At the r2SCAN+U shifted to the HSE06 gap level, cryolite-type Na$_{3}$TiF$_{6}$ shows a c-axis refractive index at 589 nm of 1.41, a refractive index n$_{b}$ at 589 nm of 1.42 and a refractive index at 589 nm normal to the bc plane of 1.43. As measured, it has a refractive index of 1.382 (powder, at 589 nm, least principal value, optical microscopy). According to r2SCAN+rVV10 shifted to the HSE06 gap, LiAg2SbSe4 (I-4) has a n$_{o}$(589 nm) of 3.14 and a c-axis refractive index at 589 nm of 3.09. According to r2SCAN+rVV10 shifted to the HSE06 gap, orthorhombic Cd$_{4}$Se$_{3}$S (Pmn2$_{1}$) has a real part of the refractive index for E ∥ a at 589 nm of 2.64, a refractive index n$_{b}$ at 589 nm of 2.64 and a c-axis refractive index at 589 nm of 2.68. In experiments on CdSe0.75S0.25 (alloy, P63mc), the refractive index is 2.38 (film, transmission). At the r2SCAN+rVV10 shifted to the HSE06 gap level, tetragonal Cs$_{2}$PaBr$_{5}$Cl (I4mm) shows a n$_{o}$(589 nm) of 1.77 and a c-axis refractive index at 589 nm of 1.76. According to r2SCAN shifted to the HSE06 gap, orthorhombic KBeP$_{3}$O$_{9}$ (P2$_{1}$2$_{1}$2$_{1}$) has a real part of the refractive index for E ∥ a at 589 nm of 1.52, a refractive index n$_{b}$ at 589 nm of 1.52 and a c-axis refractive index at 589 nm of 1.53. At the r2SCAN+U shifted to the HSE06 gap level, Ca2MoO6Ti (P-1, #2) shows a refractive index at 589 nm at 3° to the c axis of 0.85, a principal refractive index at 589 nm (20° from a) of 2.60 and a principal refractive index at 589 nm (21° from b) of 2.65. According to r2SCAN shifted to the HSE06 gap, triclinic KHg(HF$_{2}$)F$_{4}$ (P$\bar{1}$) has a refractive index at 589 nm at 28° to the c axis of 1.41, a principal refractive index at 589 nm (34° from b) of 1.82 and a principal refractive index at 589 nm (38° from a) of 1.86. At the r2SCAN+rVV10 shifted to the HSE06 gap level, monoclinic C$_{8}$H$_{12}$N$_{2}$O$_{6}$ (P2$_{1}$) shows a refractive index n$_{b}$ at 589 nm of 1.51, a principal refractive index at 589 nm (17° from a) of 1.67 and a refractive index at 589 nm at 32° to the c axis of 1.69.